cubic CdF2: calculated and measured properties

Entropy at 300 K: experiment: 77.4 J/(mol K) (standard entropy, single crystal, 298 K); 77 J/(mol K) (standard entropy, 298 K) | calculated: PET-OMAD-S (machine-learned potential) 84.81 J/(K mol CdF2); DFT (PBEsol) 83.37 J/(K mol CdF2); DFT (LDA) 78.81 J/(K mol CdF2); DFT (r2SCAN) 79.98 J/(K mol CdF2)
Transverse speed of sound: experiment: 2.274 km/s (fluorite, 295 K, Hill average of single-crystal constants, ultrasonic pulse); 2.26 km/s (fluorite, 295 K, Hill average of single-crystal constants, ultrasonic pulse) | calculated: r2SCAN+D3 2.34 km/s; optB88-vdW 2.042 km/s; vdW-DF-cx 2.19 km/s; DFT (r2SCAN) 2.33 km/s; vdW-DF3-opt2 2.2 km/s; SCAN 2.37 km/s; DFT (PBE) 2.09 km/s; MS2 2.26 km/s; revPBE+D3 2.11 km/s; DFT (LDA) 2.319 km/s; vdW-DF2 2.13 km/s; SevenNet-0 (machine-learned potential) 1.792 km/s; DFT (PBEsol) 2.231 km/s; LDA+U 2.334 km/s
Density: experiment: 6.33 g/cm³ (298 K); 6.34 g/cm³ (single crystal) | calculated: DFT (PBEsol) 6.369 g/cm³; rev-vdW-DF2 6.21 g/cm³; hybrid DFT (HSE06) 6.28 g/cm³; r2SCAN0 6.49 g/cm³; DFT (r2SCAN) 6.385 g/cm³; DFT (PBE) 6.042 g/cm³; r2SCAN+rVV10 6.47 g/cm³; DFT (LDA) 6.724 g/cm³
Static dielectric constant: experiment: 8.3 (fluorite); 8 (cubic fluorite, radio-frequency impedance) | calculated: r2SCANh 7.77; DFT (PBEsol) 8.153; PBE0 8.79; revPBE 11.1; PBE+D3(BJ) 8.811; r2SCAN+rVV10 7.54; RPBE 10.68; DFT (PBE) 9.48; HSE06+D3 8.22; BLYP 10.3; hybrid DFT (HSE06) 8.96; r2SCAN0 7.61; DFT (r2SCAN) 7.91; DFT (LDA) 7.638
Volume: experiment: 13.03 Å³/atom (diffraction) | calculated: hybrid DFT (HSE06) 13.25 Å³/atom; DFT (r2SCAN) 13.04 Å³/atom; revPBE 14.14 Å³/atom; CHGNet 0.3.0 (machine-learned potential) 13.82 Å³/atom; DFT (LDA) 12.39 Å³/atom; r2SCAN+D3 12.93 Å³/atom; r2SCAN+D4 12.95 Å³/atom; MS2 13.02 Å³/atom; PET-OMat-S+D3(BJ) (machine-learned potential) 13.52 Å³/atom; LDA+U 12.52 Å³/atom; PBE0 13.22 Å³/atom; DFT (PBEsol) 13.07 Å³/atom; PBE+D3 13.58 Å³/atom; DFT (PBE) 13.78 Å³/atom
Electron mass: experiment: 0.4 m_e | calculated: MS2 0.382 m_e; LDA (VWN) 0.365 m_e; PBEsol+SOC 0.361 m_e; DFT (r2SCAN) 0.401 m_e; GLLB-SC 0.475 m_e; vdW-DF 0.383 m_e; DFT (PBE) 0.38 m_e; DFT (PBEsol) 0.369 m_e; BLYP+D3 0.377 m_e; r2SCAN+D3(BJ) 0.402 m_e; vdW-DF-C09 0.361 m_e; DFT (LDA) 0.367 m_e; rSCAN 0.395 m_e; rev-vdW-DF2 0.373 m_e